Values from experiment

C5H12O4 (I-4) by measurement -> formation enthalpy -920.5 kJ/mol